Computed values

## Ca<sub>2</sub>Pt<sub>4</sub>P<sub>3</sub>(1 0 1) [#119], terminated by Pt over P, Pt, P, Pt and P
DFT (r2SCAN) results
WF: 5.12 eV

## CdTe
r2SCAN + spin-orbit coupling results
remark: The undoped crystal's own electrons and holes change the coefficient by 10 μV/K or more up to 10¹⁸ per cm³ at 900 K, and the second set's often at heavier doping and lower temperature too. Those values hang on the gap, and on giving electrons and holes the same relaxation time. r2SCAN usually makes a gap too narrow. HSE06 gives these bands a gap of 1.28 eV
undoped conductivity σ divided by scattering time τ at 600 K: 0.00033 ×10¹⁸ per Ω m s
undoped conductivity σ divided by scattering time τ at 900 K: 0.013 ×10¹⁸ per Ω m s

## Cd<sub>4</sub>ZnSe<sub>5</sub> [#160], dysprosium dopant on a cadmium site, 3a (0, 0, 0)
r2SCAN+rVV10 with HSE06 band edges results
remark: 4f levels left out
E(0/+) - E<sub>VBM</sub>: 1.55 eV
E<sub>CBM</sub> - E(0/+): 0.02 eV

## Na<sub>2</sub>S<sub>2</sub>O<sub>6</sub>·2H<sub>2</sub>O [#62]
DFT (r2SCAN) results
one-dimensional r.m.s. amplitude of vibration of sodium atoms at 298 K: 0.143 Å
one-dimensional r.m.s. amplitude of vibration of hydrogen atoms at 298 K: 0.201 Å
one-dimensional r.m.s. amplitude of vibration of sulfur atoms at 298 K: 0.112 Å
one-dimensional r.m.s. amplitude of vibration of oxygen atoms at 298 K: 0.145 Å

## CaNb<sub>2</sub>F<sub>12</sub> [#5]
r2SCAN and r2SCAN+rVV10 results
remark: signs depend on the cell's orientation
electro-optic coefficient r<sub>61</sub>: -0.59 pm/V
electro-optic coefficient r<sub>22</sub>: 0.37 pm/V
electro-optic coefficient r<sub>12</sub>: -0.30 pm/V
electro-optic coefficient r<sub>41</sub>: 0.16 pm/V
electro-optic coefficient r<sub>52</sub>: -0.15 pm/V
electro-optic coefficient r<sub>32</sub>: -0.08 pm/V

## WMo<sub>35</sub>N<sub>19</sub> [#8]
DFT (r2SCAN) results
E<sub>form</sub>: -0.35 eV atom⁻¹

## FeB-type YCu [Pnma]
DFT (r2SCAN) results
remark: metallic, and in good metals electrons carry most of the heat
bulk/shear modulus ratio: 2.90
longitudinal sound velocity: 4.22 km/s
transverse speed of sound: 2.05 km/s
mean acoustic wave velocity: 2.31 km/s
Θ<sub>D</sub>: 247 K
minimum lattice thermal conductivity: 0.60 W/(m·K)
experimental value: Debye temperature 260 K (calorimetric, calorimetry 2-80 K)

## CuSi<sub>2</sub>BP<sub>4</sub> [#121]
HSE06+D3 results
magnetic moment per atom: 0.00 μ_B/atom

## Cs<sub>2</sub>SiSe<sub>4</sub> [#12]
r2SCAN+rVV10 results
conduction-band effective mass: 2.10 m0

## ScRuGe [#189]
DFT (r2SCAN) results
maximum ρλ over the transport axes: 508 ×10⁻¹⁶ Ω m²

## VPd3 [Pm-3m], +0.75% uniaxial strain along [111]
MEAM (force field) results
remark: not the ground state; without LO-TO splitting
highest phonon wavenumber at q = 0 (without LO–TO splitting): 257 cm-1

## Cu<sub>2</sub>SnCl<sub>6</sub> [#146]
hybrid DFT (HSE06) results
computed energy gap: 2.17 eV

## MgCr(CO<sub>3</sub>)<sub>2</sub> [#5]
r2SCAN+U+rVV10 results
mass per unit volume: 3.39 g/cm^3
decomposition energy (negative if stable): 75 meV per atom

## Ti<sub>2</sub>W [#11]
DFT (r2SCAN) results
average Bader volume of Ti: 13.1 Å3
average Bader volume of W: 23.3 Å3

## K<sub>3</sub>Ce<sub>3</sub>PaS<sub>8</sub> [#166]
hybrid DFT (HSE06) results
computed energy gap: 1.75 eV

## MgAg<sub>6</sub>Ga [#2]
DFT (r2SCAN) results
N_4d(E<sub>F</sub>) of Ag in states/(eV·Ag atom): 0.042
N_4s(E<sub>F</sub>) of Ga in states/(eV·Ga atom): 0.082
N_4p(E<sub>F</sub>) of Ga in states/(eV·Ga atom): 0.57

## Na<sub>3</sub>NpZr<sub>2</sub>S<sub>6</sub> [#12]
DFT (r2SCAN) results
maximum ρλ over the transport axes: 136 ×10⁻¹⁶ Ω m²

## InGa<sub>2</sub>AlAs<sub>4</sub> [#38]
PET-OMat-S (machine-learned potential) results
lowest optical phonon frequency at Γ (imaginary shown as negative): 38.73 cm-1

## Ga2TeSe2 [I41md], Se vacancy
r2SCAN+rVV10 with HSE06 band edges results
E(0/2+) - E<sub>VBM</sub>: 0.30 eV
E<sub>CBM</sub> - E(0/2+): 2.22 eV
E(-/0) - E<sub>VBM</sub>: 1.64 eV
E<sub>CBM</sub> - E(-/0): 0.88 eV
E(2-/-) - E<sub>VBM</sub>: 1.73 eV
E<sub>CBM</sub> - E(2-/-): 0.80 eV

## Ag<sub>2</sub>CrCl<sub>6</sub> [#2]
r2SCAN+rVV10 results
mass per unit volume: 3.91 g/cm^3
decomposition energy (negative if stable): 33 meV per atom
E<sub>coh</sub> per atom: 3.01 eV atom⁻¹

## Cu<sub>2</sub>Al<sub>6</sub>O<sub>5</sub>(BO<sub>3</sub>)<sub>4</sub> [#8]
r2SCAN shifted to the HSE06 gap results
photon energy hν at the 1 per micron onset of direct absorption: 4.15 eV
computed onset energy in excess of the band gap E<sub>g</sub>: 0.02 eV
photon energy hν at the 10 per micron onset of direct absorption: 4.22 eV
direct optical absorption coefficient α at λ = 589 nm: 0.00 per μm
ideal solar cell efficiency for a 0.5 μm thick absorber with direct absorption only: 0.0 %

## Rh2O3(II)-type In<sub>2</sub>O<sub>3</sub>(1 1 1)
DFT (r2SCAN) results
E<sub>surf</sub>: 1.47 J m-2

## YSc2Fe [P4/mmm]
DFT (r2SCAN) results
interband part of Im ε(ω) at a photon energy of 3 eV: 11
interband part of Im ε(ω) at a photon energy of 5 eV: 5.1

## Ta2FeAl3 [P63/mmc]
r2SCAN + spin-orbit coupling results
magnetocrystalline anisotropy energy: -1.3 meV per magnetic atom